Calculated properties

SnS3 [P21/m], at 1.5 GPa; HSE06; onset of strong absorption (10 per μm): 1.236 eV; reflectance at 589 nm: 41.63 %; refractive index at 589 nm: 3.532; extinction coefficient at 589 nm: 1.915; refractive index at 193 nm: 1.846; extinction coefficient at 193 nm: 1.771
ordered Mg0.5Hg0.5F2 [No. 123]; HSE06; onset of strong absorption (10 per μm): 5.837 eV; reflectance at 589 nm: 4.355 %; refractive index at 589 nm: 1.527; extinction coefficient at 589 nm: 0.000; refractive index at 193 nm: 1.768; extinction coefficient at 193 nm: 0.288
WCdZnCaO6 [No. 146]; r²SCAN (remark: doubtful: two programs disagree under PBEsol); onset of strong absorption (10 per μm): 3.491 eV
Zn2PbCs2S4 [No. 12], -0.8% biaxial strain in the (001) plane; r²SCAN; onset of strong absorption (10 per μm): 3.431 eV; reflectance at 589 nm: 19.10 %; refractive index at 589 nm: 2.553; extinction coefficient at 589 nm: 0.000; refractive index at 193 nm: 1.760; extinction coefficient at 193 nm: 1.326
OII-HfO2; SCAN; onset of strong absorption (10 per μm): 5.626 eV; reflectance at 589 nm: 16.17 %; refractive index at 589 nm: 2.345; extinction coefficient at 589 nm: 0.000; refractive index at 193 nm: 3.303; extinction coefficient at 193 nm: 0.621; vs expt.: HfO2 (phase not stated): refractive index = 1.95 (infrared)
Sr2AlTaO6 [P4/mmm], P4/mmm order with 33% unlike pairs; DD-RSH-CAM; onset of strong absorption (10 per μm): 6.093 eV; reflectance at 589 nm: 10.06 %; refractive index at 589 nm: 1.929; extinction coefficient at 589 nm: 0.000; refractive index at 193 nm: 2.377; extinction coefficient at 193 nm: 0.265
SnAl2MgO6 [No. 164]; GW (G0W0 from HSE06); onset of strong absorption (10 per μm): 7.421 eV; reflectance at 589 nm: 6.616 %; refractive index at 589 nm: 1.693; extinction coefficient at 589 nm: 0.000; refractive index at 193 nm: 1.819; extinction coefficient at 193 nm: 0.093
PbTe [P63/mmc], +2% uniaxial strain along [0001], other dimensions held; HSE06; onset of strong absorption (10 per μm): 1.937 eV; reflectance at 589 nm: 52.98 %; refractive index at 589 nm: 6.117; extinction coefficient at 589 nm: 1.180; refractive index at 193 nm: 0.818; extinction coefficient at 193 nm: 2.096; vs expt.: unstrained PbTe (Fm-3m): refractive index = 5.48 (at 18520 nm)
Al2In3P3Sb2 [No. 44]; WC; onset of strong absorption (10 per μm): 1.861 eV; reflectance at 589 nm: 40.15 %; refractive index at 589 nm: 4.303; extinction coefficient at 589 nm: 0.798; refractive index at 193 nm: 0.981; extinction coefficient at 193 nm: 2.299
InSbSSe2 [P3m1], +1% uniaxial strain along [11-20]; LDA; onset of strong absorption (10 per μm): 1.502 eV; reflectance at 589 nm: 43.79 %; refractive index at 589 nm: 3.939; extinction coefficient at 589 nm: 1.907; refractive index at 193 nm: 1.180; extinction coefficient at 193 nm: 1.579
Pb2ZnGe2O7 [P-421m]; HSE06; onset of strong absorption (10 per μm): 4.917 eV; reflectance at 589 nm: 11.08 %; refractive index at 589 nm: 1.998; extinction coefficient at 589 nm: 0.000; refractive index at 193 nm: 2.321; extinction coefficient at 193 nm: 0.816
alpha-CO [No. 198], -3.6% uniaxial strain along [001], other dimensions held; r2SCAN+D3(BJ); onset of strong absorption (10 per μm): 6.342 eV; reflectance at 589 nm: 3.285 %; refractive index at 589 nm: 1.443; extinction coefficient at 589 nm: 0.000; refractive index at 193 nm: 1.929; extinction coefficient at 193 nm: 0.247; vs expt.: CO (P213): refractive index = 1.3 (film, at 632.8 nm, 20 K, laser interferometry)
chalcopyrite AlCuS2; r2SCANh; onset of strong absorption (10 per μm): 4.053 eV; reflectance at 589 nm: 18.19 %; refractive index at 589 nm: 2.488; extinction coefficient at 589 nm: 0.000; refractive index at 193 nm: 2.334; extinction coefficient at 193 nm: 1.014; vs expt.: refractive index = 2.4 (chalcopyrite)
CaGe3Te4 [No. 6]; revTPSS; onset of strong absorption (10 per μm): 0.979 eV; reflectance at 589 nm: 54.98 %; refractive index at 589 nm: 4.472; extinction coefficient at 589 nm: 3.129; refractive index at 193 nm: 1.117; extinction coefficient at 193 nm: 1.997
GaIn4B2P7 [No. 44], +1% biaxial strain in the (010) plane; GGA-PBEsol; onset of strong absorption (10 per μm): 1.968 eV; reflectance at 589 nm: 40.03 %; refractive index at 589 nm: 4.343; extinction coefficient at 589 nm: 0.649; refractive index at 193 nm: 1.211; extinction coefficient at 193 nm: 2.563
PdLu2BaO5 [No. 127], on the lattice of BaLa2PdO5; GGA-PBEsol; onset of strong absorption (10 per μm): 2.909 eV; reflectance at 589 nm: 20.23 %; refractive index at 589 nm: 2.621; extinction coefficient at 589 nm: 0.180; refractive index at 193 nm: 2.043; extinction coefficient at 193 nm: 1.187